crystal & symmetry & system & functional & remark & maximum zone-center phonon frequency (no LO-TO splitting) [cm^-1] & lab value \\
\hline
Cd2 Se7 Zn5 & R3m, no. 160 & - & Stillinger-Weber (force field) & without LO-TO splitting & 329 & - \\
Hf2 In1 N1 & P6_3/mmc, no. 194 & +2% biaxial strain in the (11-20) plane & r2SCAN & without LO-TO splitting & 526 & - \\
In1 Nb5 & P4/mmm, no. 123 & +3.6% biaxial strain in the (001) plane, other dimensions held & PBEsol & without LO-TO splitting & 208 & - \\
Co5 Li1 & P4/mmm, no. 123 & - & HSE06 & without LO-TO splitting & 374 & - \\
rhombohedral potassium niobate & R3m, no. 160 & +2% biaxial strain in the (11-20) plane, other dimensions held & PBEsol & without LO-TO splitting & 588 & unstrained KNbO3 (R3m): highest zone-centre phonon = 600 cm⁻¹ (A1(TO) frequency) \\
SrCdAg5 & I-4m2 & - & r2SCAN & without LO-TO splitting & 182 & - \\
In1 Rh2 Zn1 & P4/mmm, no. 123 & +2% biaxial strain in the (110) plane, other dimensions held & PET-OMat-S (machine-learned potential) & without LO-TO splitting & 182 & - \\
RuSi (ruthenium monosilicide) & Pnma, no. 62 & - & r2SCAN & without LO-TO splitting & 428 & - \\
α-lithium iodate & - & - & r2SCAN & without LO-TO splitting & 816 & highest zone-centre phonon = 848 cm⁻¹ (single crystal, E1 polar mode, Raman) \\
Cu1 Ir1 & I4_1/amd, no. 141 & - & PET-OMat-S (machine-learned potential) & without LO-TO splitting & 226 & - \\
Ca2 H4 Pt1 & I4/mmm, no. 139 & - & BEEF-vdW & without LO-TO splitting & 2007 & - \\
La1 O6 Ta1 Ti1 & P-31c, no. 163 & +0.5% biaxial strain in the (0001) plane & r2SCAN & without LO-TO splitting & 752 & - \\
C15 Laves phase TaV2 & - & -0.8% biaxial strain in the (111) plane & r2SCAN & without LO-TO splitting & 361 & - \\
tetragonal perovskite sodium tantalate & - & - & r2SCAN & has imaginary modes; without LO-TO splitting & 921 & - \\
Ni3ZnSi2 & P6/mmm & - & MACE-MPA-0 (machine-learned potential) & without LO-TO splitting & 383 & - \\
Au1 Cu1 Sn1 & I4/mmm, no. 139 & - & r2SCAN & without LO-TO splitting & 173 & - \\